Calculated properties

DFT-r2SCAN predicts that MgTa4Ru5 (P4/mmm) has a volume of 15.7 Å³ per atom.
DFT-r2SCAN predicts that LaAg5Ga2 (Immm) has a volume of 20.1 Å³ per atom.
DFT-r2SCAN predicts that YIn2 (I4_1/amd) has a volume of 25.4 Å³ per atom.
MACE-MPA-0 (machine-learned potential) predicts that Cd3Zn2S5 (I-4m2) has a volume of 23.7 Å³ per atom.
r2SCAN+rVV10 predicts that Sn2PO4 (P-3) has a volume of 20.6 Å³ per atom.
r2SCAN+rVV10 gives BiGaTe (Cm) a volume of 31.0 Å³ per atom.
DFT-r2SCAN gives Zr8ON2 (C2/m) a volume of 17.5 Å³ per atom.
DFT-r2SCAN predicts that B2 CaO has a volume of 12.2 Å³ per atom. In the lab, CaO (Fm-3m) shows a volume of 13.92 Å³/atom (300 K, diffraction).
DFT-PBEsol gives BaY3Pt4 (Pmmn) a volume of 23.2 Å³ per atom.
SevenNet-0+D3(BJ) (machine-learned potential) gives Ba4Mg4AsP3O2 (Amm2) a volume of 22.7 Å³ per atom.
DFT-r2SCAN gives MoSi2-type Ti2Pd (I4/mmm) ((110) biaxial strain, ε = -1.5%) a volume of 15.7 Å³ per atom. Experimentally, unstrained Ti2Pd (I4/mmm) has a volume of 16.00 Å³/atom (diffraction).
DFT (LDA) predicts that Cd3ZnS3Te (P3m1) has a volume of 25.0 Å³ per atom.
DFT-r2SCAN gives CeMnSi (P4/nmm) a volume of 21.0 Å³ per atom.
r2SCAN+D3(BJ) predicts that LuVBiO (Pmma) has a volume of 20.7 Å³ per atom.
GAM predicts that TiZr2Ru (I4/mmm) has a volume of 19.0 Å³ per atom.
DFT-HSE06 gives MgSnBr6 (R-3) ((0001) biaxial strain, ε = -3%) a volume of 28.0 Å³ per atom.